Computed values

Compound & Symmetry & System & Functional & Remark & Energy of formation [eV/atom] & lab value \\
\hline
YFeC₂ & P4/nmm, #129 & - & DFT (r2SCAN) & doubtful & -0.27 & - \\
AgInP2Se6 & P-31c & - & r²SCAN+rVV10 & - & -0.32 & - \\
InGaSSe & Cm & sheet, 1 layer & rev-vdW-DF2 & - & -0.44 & - \\
Ti₄GeN₂ & Cmcm, #63 & - & DFT (r2SCAN) & - & -1.41 & - \\
In₂SeMoO₈ & Cmmm, #65 & - & DFT (LDA) & doubtful: it includes the strain energy of another functional's geometry & -1.76 & - \\
orthorhombic Mn₃V₂O₈ & - & - & r²SCAN+U & - & -2.30 & - \\
HgSb4S8 & C2/c & - & r²SCAN0 & - & -0.28 & - \\
BaYPd₂Al₄ & Amm2, #38 & - & DFT (r2SCAN) & - & -0.64 & - \\
RhTh3Te2 & C2/m & - & r²SCAN+rVV10 & - & -1.19 & - \\
Ca2PtIn & P4/mmm & - & DFT (r2SCAN) & - & -0.74 & - \\
Co₈Ga & I4/mmm, #139 & - & DFT (r2SCAN) & - & -0.02 & - \\
K4Mg3H10 & I4/mmm & - & DFT (r2SCAN) & - & -0.36 & - \\
MgZnSnO₄ & P4₁22, #91 & - & DFT (r2SCAN) & - & -2.14 & - \\
TbMo2Fe10 & Immm & - & DFT (PBEsol) & - & 0.01 & - \\
pyrochlore Y2Hf2O7 & Fd-3m & - & DFT (r2SCAN) & - & -3.83 & - \\
PtZnGa & P4/nmm, #129 & - & DFT (r2SCAN) & - & -0.53 & - \\
CsCl₃ & Pnma, #62 & - & r²SCAN+rVV10 & - & -1.33 & - \\
Ga4AlP4Sb & Imm2 & - & PBEsol+D3(BJ) & doubtful: it includes the strain energy of another functional's geometry & -0.28 & - \\
La₅Ag₂Au₅ & C2/m, #12 & - & DFT (r2SCAN) & - & -0.70 & - \\
Y₁₂Co₅Ga & Immm, #71 & - & DFT (r2SCAN) & - & -0.15 & - \\
Lu4Ta12O35S & Cm & - & hybrid DFT (HSE06) & - & -3.05 & - \\
Zr₂RuSi₂ & Immm, #71 & - & DFT (r2SCAN) & - & -0.96 & - \\
LaPt5Al2 & I4/mmm & - & RPA@r²SCAN & - & -1.01 & - \\
Ti₅Ge₃ & P6₃/mcm, #193 & - & rev-vdW-DF2 & - & -0.71 & formation enthalpy -558 kJ/mol, or -0.723 eV per atom (by the third law with an estimated entropy, at 298 K, by Knudsen effusion mass spectrometry) \\
HfSnPtTe₆ & Cm, #8 & - & DFT (LDA) & doubtful: it includes the strain energy of another functional's geometry & -0.31 & - \\
TiTaCN & C2/m & - & DFT (r2SCAN) & doubtful & -1.26 & - \\
Nb3Fe3Ni3In2Ga & Imm2 & - & DFT (r2SCAN) & - & -0.11 & - \\
Nb₃As₄ & Pnma, #62 & - & r²SCAN+rVV10 & - & -0.56 & - \\
CuSnO₃ & R3̄, #148 & - & DFT (r2SCAN) & - & -1.28 & - \\
Cd₀.₆₂₅Sn₀.₃₇₅S & P6₃mc, #186 & random mixed crystal & r²SCAN+rVV10 & The cell didn't keep the structure that is given, since its atoms moved up to 1.9 Å from their sites and it was strained by 5%, so its values are those of a distorted form & -0.58 & - \\
CrWMo₂Pt₈ & I4/mmm, #139 & - & DFT (LDA) & doubtful: it includes the strain energy of another functional's geometry & -0.31 & - \\
B3 BeTe & - & - & HSE06+D3 & - & -0.45 & - \\